Calculations on the (001) face of Fe5Ga intermetallic (space group Cmmm, #65) (terminated by 3 Fe over Fe2Ga) with DFT (r2SCAN) yield a work function of 3.88 eV.

With DFT (r2SCAN), we obtain for Ta8W2Mo intermetallic (space group C2/m, #12) a unscreened plasma energy of free electrons of 5.73 eV, a least unscreened plasma energy over polarisations of 5.53 eV, a lowest plasmon of 23.17 eV, a plasmonic quality −ε1/ε2 at 633 nm of 0.00, a sunlight absorbed by an opaque piece of 35 % and a daylight through a 10 nm film of 24 %.

Calculations on Ca2Au2Ag2Si3Ge (space group C2) with DFT (r2SCAN) yield a density of 7.314 g/cm³, a mean distance to the nearest neighbour of 2.595 Å, a lattice constant a of 6.069 Å, a lattice constant b of 10.40 Å, a lattice constant c of 6.089 Å and a β of the conventional cell of 90.18 °.

Calculations on C11H14N2OS (space group P-1) with hybrid DFT (HSE06) yield a calculated band gap of 4.18 eV.

Calculations on the strontium nickel oxide Sr4Ni3O9 (space group P321, #150) with r2SCAN+U shifted to the HSE06 gap yield a refractive index at 589 nm (across c) of 2.31 and a refractive index at 589 nm (along c) of 2.51.

With r2SCAN+rVV10, we obtain for a cubic CuS2(110)/hexagonal WS2(0001) junction (remark: this method failed a lab check: work of separation) a work of separation of 0.28 J/m².

With r2SCAN+U, we obtain for K2Li2NpO4 (space group C2/m) a site moments (Np) of 2.61 μB.

With r2SCAN+rVV10, we obtain for CrSbTe4 (space group C2/m, #12) a mean Bader basin volume (Cr) of 12.4 Å³, a mean Bader basin volume (Sb) of 24.2 Å³ and a mean Bader basin volume (Te) of 34.1 Å³.

Calculations on La3GaTe6 (space group Cmc21) with hybrid DFT (HSE06) yield a calculated band gap of 1.53 eV.

With r2SCAN+rVV10, we obtain for Ba6AsP2S (space group P21/c, #14) a nearest neighbours (Ba–S) of 3.05 Å, a nearest neighbours (Ba–As) of 3.14 Å and a nearest neighbours (Ba–P) of 3.26 Å.

With hybrid DFT (HSE06), we obtain for YAsO4 (space group I41/a) (on the lattice of ScAsO4) (remark: without LO-TO splitting) a highest zone-center phonon frequency of 933 cm⁻¹. In experiments on unstrained YAsO4 (I41/amd), the highest zone-centre phonon is 888 cm⁻¹ (powder, Raman).

With r2SCAN+U, we obtain for Ca2MnInO5 (space group P21) a field gradient Vzz (Mn) of 7.40 ×10²¹ V/m², a field gradient's asymmetry (Mn) of 0.03, a quadrupole coupling size (Mn) of 59.0 MHz, a highest NQR line (Mn) of 17.7 MHz, a field gradient Vzz (In) of 5.77 ×10²¹ V/m² and a field gradient's asymmetry (In) of 0.60.